Task: estimate the rVV10 result for C2H8ZnN2O4Te2 in P21/c (at 8 GPa).
Answer: volume 10.7 Å^3/atom

Q: What does DFT (r2SCAN) give for ScRh4CuGa2 in P4/mmm?
A: The E<sub>f</sub> is -0.75 eV per atom.

Q: What does r2SCAN+rVV10 and r2SCAN give for As1 Ba1 Mg1 P1 Sr1 in Cmc2<sub>1</sub>, no. 36?
A: The elastic constant C<sub>44</sub> is 23.9 GPa, the elastic constant C<sub>55</sub> is 35.5 GPa and the elastic constant C<sub>66</sub> is 37.8 GPa.

Task: estimate the r2SCAN+rVV10 result for rhombohedral PdCoO<sub>2</sub>(01-12) with an orthorhombic NiGe(101) overlayer.
Answer: ideal work of separation (W<sub>sep</sub>) 2.21 J/m2, shortest nearest-neighbour distance across the interface 1.88 Å and contact potential difference Φ(film) − Φ(substrate) -0.28 eV

Q: What does r2SCAN+rVV10 give for La1 Se4 Tl2 Y1 in P2/m, no. 10?
A: The average Bader volume per Tl atom is 31.4 Å^3, the average Bader volume per La atom is 21.9 Å^3, the average Bader volume per Y atom is 15.6 Å^3 and the average Bader volume per Se atom is 35.2 Å^3.

Task: estimate the TM result for the (100) surface of Zr3Ta2C5 in C2/m (14.0 Å film).
Answer: work function φ 4.59 eV

Task: estimate the DFT (r2SCAN) result for BNbO4 in F-43m (-1% biaxial strain in the (001) plane).
Answer: volume 18.2 Å^3/atom
Experiment gives unstrained BNbO4 (I41/amd) a volume of 8.81 Å³/atom (diffraction).

Q: What does DFT (r2SCAN) give for Ge1 Si2 Sr2 Zn1 in P6<sub>3</sub>/mmc, no. 194?
A: The imaginary part of the dielectric constant due to interband transitions at 0.5 eV is 13, the imaginary part of the dielectric constant due to interband transitions at 0.75 eV is 15, the imaginary part of the dielectric constant due to interband transitions at 1 eV is 23, the imaginary part of the dielectric constant due to interband transitions at 1.25 eV is 11, the imaginary part of the dielectric constant due to interband transitions at 1.5 eV is 11 and the imaginary part of the dielectric constant due to interband transitions at 2 eV is 12.

Q: What does hybrid DFT (HSE06) give for C7H4AsF7N4S3 in P-1?
A: The calculated smallest direct gap is 2.49 eV and the calculated band gap with SOC is 2.43 eV.

Q: What does DFT (r2SCAN) give for C5H4LiNO3S in P-1?
A: The non-SOC r2SCAN band gap is 4.37 eV.

Task: estimate the DFT (r2SCAN) result for the (211) surface of Sc3Rh4In in Im-3m.
Answer: work function φ 3.85 eV

Task: estimate the r2SCAN+rVV10 result for C13H9N3O5 in P21.
Answer: 2p orbital population per N atom (occupied states) 2.5 and centroid of the occupied N 2p PDOS (E<sub>VBM</sub> = 0) -7.08 eV

Q: What does hybrid DFT (HSE06) give for Pd1 S3 Si1 in C2/m, no. 12 (-0.75% uniaxial strain along [010])?
A: The calculated electronic band gap is 2.29 eV.

Q: What does r2SCAN shifted to the HSE06 gap + spin-orbit coupling give for Bi1 O8 Rb1 Se2 in R-3, no. 148?
A: The long-wavelength index of refraction is 1.83, the electronic contribution to the dielectric constant is 3.36, the RI at 589 nm is 1.88, the zero-frequency electronic birefringence Δn(0) is 0.025, the birefringence at a wavelength of 589 nm is 0.028 and the Abbe value is 25.

Task: estimate the r2SCAN + spin-orbit coupling result for Cd3In2F8 in C2/m.
Answer: hole-band spin splitting 0.00 meV, valence-band spin-splitting coefficient α 0.00 eV Å, spin splitting of the conduction band 0.00 meV and k-linear conduction-band spin-splitting coefficient 0.00 eV Å

Q: What does DFT (r2SCAN) give for Er2 N1 O1 in R-3m, no. 166 (remark: not the ground state)?
A: The volume is 13.8 Å^3/atom.